We ran DFT (r2SCAN) on monoclinic copper germanium sulfide (-3% biaxial strain in the (100) plane, other dimensions held) and found that its theoretical smallest direct gap is 0.721 eV. When unstrained Cu2GeS3 (Cc) is measured, the band gap is 1.65 eV (powder, 295 K, quantum-efficiency edge).
We ran DFT (r2SCAN) on TiPd6Ag (P4/mmm) and found that its wavelength (dip in reflectance) is 440 nm and its reflectance (dip in reflectance) is 63 %.
We ran DFT (r2SCAN) on a Ga dopant on a Si site next to the O interstitial (Ga_Si–Oᵢ) in 4H-silicon carbide and found that its metastable transition level above valence band (-2/-3) is 1.52 eV.
We ran r²SCAN+rVV10 on Dy5Bi3 (Pnma) and found that its formation energy is -0.88 eV/atom.
When dihafnium nitride (P4₂/mnm) is calculated with DFT (r2SCAN), the quadrupole coupling size (N) is 0.162 MHz and the highest NQR line (N) is 0.127 MHz.
We ran r²SCAN+rVV10 on K₂MgCdSb₂ (P4̄m2) and found that its shear modulus is 15.9 GPa, its Young's modulus is 39.9 GPa, its Poisson ratio is 0.25, its density is 4.06 g/cm³, its hydrostatic bulk modulus is 26.9 GPa and its universal anisotropy index is 0.54.
We ran hybrid DFT (HSE06) on the (110) surface of ScAuZnAl (F-43m) (11.4 Å film) and found that its theoretical band gap is 0.00 eV.
When CoGa₃ (P4₂/mnm) is calculated with r²SCAN+SOC (remark: The undoped crystal's own electrons and holes change the coefficient by 10 μV/K or more up to 10²¹ per cm³ at 300 K, up to 10²¹ at 600 K and up to 10²¹ at 900 K, and the second set's often at heavier doping and lower temperature too. Those values, of which some even have their sign reversed, hang on the overlap, and on giving electrons and holes the same relaxation time), the undoped conductivity over relaxation time (a, 300 K) is 120 ×10¹⁸ per Ω m s, the undoped conductivity over relaxation time (a, 600 K) is 120 ×10¹⁸ per Ω m s, the undoped conductivity over relaxation time (a, 900 K) is 120 ×10¹⁸ per Ω m s, the undoped conductivity over relaxation time (c, 300 K) is 140 ×10¹⁸ per Ω m s, the undoped conductivity over relaxation time (c, 600 K) is 140 ×10¹⁸ per Ω m s and the undoped conductivity over relaxation time (c, 900 K) is 140 ×10¹⁸ per Ω m s.
We ran r²SCAN+U+rVV10 on β-copper pyrovanadate (C2/c) and found that its density is 3.92 g/cm³ and its energy above competing phases is 14 meV/atom. In the lab, it shows a density of 3.869 g/cm³ (β (ziesite), calculated from X-ray cell).
We ran DFT (r2SCAN) on Li5AlO4 (Pmmn) and found that its strongest infrared line is 463 cm-1, its strongest infrared line's intensity is 827 km/mol, its total infrared intensity is 4810 km/mol and its highest polar longitudinal frequency is 856 cm-1.
We ran DFT (r2SCAN) on Mg4HfN4 (P-1) and found that its formation energy is -1.15 eV/atom.
We ran r²SCAN shifted to the HSE06 gap on Rb₂ZnF₆ (Fm3̄m) and found that its direct absorption at 589 nm is 0.00 per μm and its efficiency of an ideal solar cell 0.5 μm thick by direct absorption is 14.2 %.
We ran hybrid DFT (HSE06) on KBrCl₃ (P1) and found that its theoretical band gap is 3.60 eV.
We ran DFT (r2SCAN) on Pt₂WO₅ (Cm) and found that its density is 9.91 g/cm³, its energy above competing phases is 103 meV/atom, its cohesive energy is 5.50 eV/atom and its states at Fermi level is 0.24 per eV per atom.
When Mn₂NiSi (I4̄m2) is calculated with DFT (r2SCAN), the interband ε2 (3 eV) is 18 and the interband ε2 (5 eV) is 9.5.
When Y₃CuN (Cmcm) is calculated with DFT (r2SCAN), the states at the Fermi level per eV per atom of its element (Y 4d) is 0.60, the states at the Fermi level per eV per atom of its element (Cu 3d) is 0.071 and the states at the Fermi level per eV per atom of its element (N 2p) is 0.051.
We ran r²SCAN+rVV10 on carbon subsulfide (Cmce) and found that its density is 1.63 g/cm³, its energy above competing phases is 658 meV/atom and its cohesive energy is 5.19 eV/atom.
We ran HSE06+SOC on electrons in Ca3MgO4 (Pmmm) and found that its Seebeck coefficient at 300 K (doping 1e+18 per cm³) is -454 μV/K, its Seebeck coefficient at 300 K (doping 1e+19 per cm³) is -263 μV/K, its Seebeck coefficient at 300 K (doping 1e+20 per cm³) is -121 μV/K and its Seebeck coefficient at 300 K (doping 1e+21 per cm³) is -44 μV/K.
We ran r²SCAN+U on Na2Co(SeO4)2·2H2O (P-1) (at 300 K) and found that its lattice thermal conductivity (a) is 2.4 W/(m K), its lattice thermal conductivity (b) is 1.9 W/(m K) and its lattice thermal conductivity (c) is 1.4 W/(m K).
When B4NP2As (Pmm2) is calculated with DFT (r2SCAN), the formation energy is -0.19 eV/atom.
When holes in BaGeF6 (R-3m) is calculated with r²SCAN+SOC, the Seebeck coefficient at 600 K (doping 1e+18 per cm³) is 751 μV/K, the Seebeck coefficient at 600 K (doping 1e+19 per cm³) is 552 μV/K, the Seebeck coefficient at 600 K (doping 1e+20 per cm³) is 355 μV/K and the Seebeck coefficient at 600 K (doping 1e+21 per cm³) is 168 μV/K.
When Ag₂Zn (C2/c) is calculated with DFT (r2SCAN), the field gradient Vzz (Ag) is -1.80 ×10²¹ V/m², the field gradient's asymmetry (Ag) is 0.83, the field gradient Vzz (Zn) is 0.82 ×10²¹ V/m², the field gradient's asymmetry (Zn) is 0.86, the quadrupole coupling size (Zn) is 2.43 MHz and the highest NQR line (Zn) is 0.658 MHz.
We ran DFT (r2SCAN) on Sc2Sn3 (Fdd2) and found that its volume is 23.2 Å³/atom.
We ran DFT (r2SCAN) on K₅H₃S₅O₁₄ (C2/m) and found that its bulk over shear modulus is 2.40, its longitudinal sound speed is 3.81 km/s, its transverse sound speed is 1.97 km/s, its mean sound speed is 2.21 km/s, its Debye temperature is 262 K and its minimum lattice thermal conductivity is 0.68 W/(m K).